monoclinic Pb2As3O6Br [P21/m] by r²SCAN => max. phonon frequency 787 cm-1, highest LO phonon frequency at Γ 784 cm-1, mean vibrational frequency 280 cm-1, Debye temperature from the mean phonon frequency 537 K, maximum phonon gap width Δω_max 54 cm-1, zero-point energy correction 52.1 meV atom⁻¹
B20 MnSi [P213] by r²SCAN => max. phonon frequency 447 cm-1, mean vibrational frequency 272 cm-1, Debye temperature from the mean phonon frequency 522 K, maximum phonon gap width Δω_max 54 cm-1, zero-point energy correction 50.6 meV atom⁻¹, cv at 298 K 0.516 kJ/(kg K) [observed: Debye temperature = 660 K (single crystal, from elastic constants, from measured low-temperature elastic constants)]
tetragonal ordered FeSe0.5S0.5 [P4mm] by r2SCAN+rVV10 (remark: may be too low, without LO-TO splitting) => max. phonon frequency 346 cm-1
Ge3SeS2 [P21/m] by r2SCAN+rVV10 => max. phonon frequency 321 cm-1, highest LO phonon frequency at Γ 317 cm-1, mean vibrational frequency 157 cm-1, Debye temperature from the mean phonon frequency 301 K, maximum phonon gap width Δω_max 6 cm-1, zero-point energy correction 29.2 meV atom⁻¹
Co4SnS8 [F-43m] by r²SCAN => max. phonon frequency 432 cm-1, mean vibrational frequency 263 cm-1, Debye temperature from the mean phonon frequency 504 K, maximum phonon gap width Δω_max 28 cm-1, zero-point energy correction 48.9 meV atom⁻¹, cv at 298 K 0.459 kJ/(kg K)
triclinic SnRbSe2S [P-1] by r2SCAN+rVV10 => max. phonon frequency 349 cm-1, mean vibrational frequency 136 cm-1, Debye temperature from the mean phonon frequency 261 K, maximum phonon gap width Δω_max 48 cm-1, zero-point energy correction 25.3 meV atom⁻¹, cv at 298 K 0.301 kJ/(kg K)
monoclinic ordered SnTe0.25Se0.5S0.25 [P2/m] by r2SCAN+rVV10 (remark: has imaginary modes; may be too low, without LO-TO splitting) => max. phonon frequency 185 cm-1
orthorhombic dicobalt germanide (Co2Ge) [Pnma] by r²SCAN => max. phonon frequency 317 cm-1, mean vibrational frequency 196 cm-1, Debye temperature from the mean phonon frequency 376 K, maximum phonon gap width Δω_max 0 cm-1, zero-point energy correction 36.4 meV atom⁻¹, cv at 298 K 0.362 kJ/(kg K)
monoclinic Nb4Ag2O11 [Cc] by r²SCAN => max. phonon frequency 885 cm-1, highest LO phonon frequency at Γ 885 cm-1, mean vibrational frequency 337 cm-1, Debye temperature from the mean phonon frequency 646 K, maximum phonon gap width Δω_max 35 cm-1, zero-point energy correction 62.6 meV atom⁻¹
orthorhombic BaGeOF4 [Pbcm] by r²SCAN => max. phonon frequency 852 cm-1, highest LO phonon frequency at Γ 852 cm-1, mean vibrational frequency 307 cm-1, Debye temperature from the mean phonon frequency 589 K, maximum phonon gap width Δω_max 52 cm-1, zero-point energy correction 57.1 meV atom⁻¹
orthorhombic CuBaF5 [Immm] by r²SCAN => max. phonon frequency 681 cm-1, highest LO phonon frequency at Γ 678 cm-1, mean vibrational frequency 258 cm-1, Debye temperature from the mean phonon frequency 495 K, maximum phonon gap width Δω_max 100 cm-1, zero-point energy correction 47.9 meV atom⁻¹
cubic Be5Pd [F-43m] by r²SCAN => max. phonon frequency 872 cm-1, mean vibrational frequency 446 cm-1, Debye temperature from the mean phonon frequency 856 K, maximum phonon gap width Δω_max 98 cm-1, zero-point energy correction 83.0 meV atom⁻¹, cv at 298 K 0.674 kJ/(kg K)
orthorhombic ordered Ba0.5Ca0.5Al2O4 [Imm2] by r²SCAN => max. phonon frequency 953 cm-1, highest LO phonon frequency at Γ 953 cm-1, mean vibrational frequency 430 cm-1, Debye temperature from the mean phonon frequency 826 K, maximum phonon gap width Δω_max 0 cm-1, zero-point energy correction 80.0 meV atom⁻¹
NdSe2 [P21/c] by r2SCAN+rVV10 (remark: may be too low, without LO-TO splitting) => max. phonon frequency 208 cm-1
monoclinic monocalcium dialuminate (CaAl4O7) [C2/c] by r²SCAN => max. phonon frequency 1007 cm-1, highest LO phonon frequency at Γ 1007 cm-1, mean vibrational frequency 466 cm-1, Debye temperature from the mean phonon frequency 894 K, maximum phonon gap width Δω_max 0 cm-1, zero-point energy correction 86.7 meV atom⁻¹
cubic ordered Zr0.25Ti0.75N [Pm-3m] by r²SCAN => max. phonon frequency 722 cm-1, mean vibrational frequency 363 cm-1, Debye temperature from the mean phonon frequency 696 K, maximum phonon gap width Δω_max 145 cm-1, zero-point energy correction 67.5 meV atom⁻¹, cv at 298 K 0.524 kJ/(kg K)
monoclinic vanadium(IV) carbonate (V(CO3)2) [P21/c] by r2SCAN+U => max. phonon frequency 1633 cm-1, highest LO phonon frequency at Γ 1628 cm-1, mean vibrational frequency 607 cm-1, Debye temperature from the mean phonon frequency 1164 K, maximum phonon gap width Δω_max 278 cm-1, zero-point energy correction 112.8 meV atom⁻¹
tetragonal ordered Sr0.8Ca0.2Te [I4/mmm] by r2SCAN+rVV10 => max. phonon frequency 195 cm-1, highest LO phonon frequency at Γ 195 cm-1, mean vibrational frequency 102 cm-1, Debye temperature from the mean phonon frequency 197 K, maximum phonon gap width Δω_max 0 cm-1, zero-point energy correction 19.1 meV atom⁻¹
trigonal RhBaAsO6 [P312] by r²SCAN => max. phonon frequency 713 cm-1, highest LO phonon frequency at Γ 702 cm-1, mean vibrational frequency 375 cm-1, Debye temperature from the mean phonon frequency 720 K, maximum phonon gap width Δω_max 37 cm-1, zero-point energy correction 69.8 meV atom⁻¹
tetragonal Ba5Sb3F [I4/mcm] by r2SCAN+rVV10 => max. phonon frequency 260 cm-1, highest LO phonon frequency at Γ 258 cm-1, mean vibrational frequency 94 cm-1, Debye temperature from the mean phonon frequency 180 K, maximum phonon gap width Δω_max 63 cm-1, zero-point energy correction 17.5 meV atom⁻¹
tetragonal Fe2ErB2 [I4/mmm] by r²SCAN => max. phonon frequency 566 cm-1, mean vibrational frequency 311 cm-1, Debye temperature from the mean phonon frequency 596 K, maximum phonon gap width Δω_max 0 cm-1, zero-point energy correction 57.8 meV atom⁻¹, cv at 298 K 0.337 kJ/(kg K)
orthorhombic rubidium metavanadate (RbVO3) [Pbcm] by r²SCAN => max. phonon frequency 1011 cm-1, highest LO phonon frequency at Γ 1011 cm-1, mean vibrational frequency 344 cm-1, Debye temperature from the mean phonon frequency 661 K, maximum phonon gap width Δω_max 149 cm-1, zero-point energy correction 64.0 meV atom⁻¹
monoclinic lutetium orthotantalate (LuTaO4) [P21/c] by r²SCAN => max. phonon frequency 871 cm-1
AuRhS2 [R-3m] by r²SCAN => max. phonon frequency 440 cm-1, mean vibrational frequency 239 cm-1, Debye temperature from the mean phonon frequency 458 K, maximum phonon gap width Δω_max 42 cm-1, zero-point energy correction 44.4 meV atom⁻¹, cv at 298 K 0.239 kJ/(kg K)